DFT results

[r2SCAN] FeRu (Pm-3m, no. 221): density = 10.04 g/cm³, cohesive energy = 5.43 eV/atom, states at Fermi level = 0.715 per eV per atom
[PBEsol] MgZnF4 (I41md): energy of formation = -2.93 eV per atom
[r2SCAN+U+rVV10] VCl2 (Pbcm): largest atomic moment = 2.37 μB, magnetisation = 0.00 T, lead of parallel spins over the best other order = -123 meV per magnetic atom
[r2SCAN] LaTaSiO6 (P312, no. 149): volume = 12.6 Å³ per atom
[r2SCAN] Na2Fe(SO4)2 (P-1, no. 2): density = 2.82 g/cm³, energy above competing phases = 43 meV/atom, cohesive energy = 4.45 eV/atom
[r2SCAN] NbC (P63/mmc, no. 194): volume = 11.2 Å³ per atom [experimental value: NbC (Fm-3m): volume = 11.16 Å³/atom (diffraction)]
[PBE] Nb4NiB4 (Immm, no. 71): energy of formation = -0.69 eV per atom
[r2SCAN+rVV10] KNaNb2O6 (R3, no. 146) (remark: without LO-TO splitting): top optical phonon = 927 cm⁻¹
[rev-vdW-DF2] SiC (P-6m2), -1.5% biaxial strain in the (0001) plane: bulk modulus = 108 GPa [experimental value: unstrained SiC (phase not stated): bulk modulus = 226 GPa (ceramic, ultrasonic pulse-echo)]
[PBE] Ru2RhPt (I4/mmm, no. 139): density of states within about 0.2 eV of the Fermi level = 1.308 states/eV per atom, mean Fermi velocity = 4.610 10⁵ m/s
[r2SCAN+rVV10] MoTeSe2 (P-6m2, no. 187): volume = 24.1 Å³ per atom
[PBEsol] ordered MoAs0.5P0.5 (P-6m2, no. 187): volume = 14.9 Å³ per atom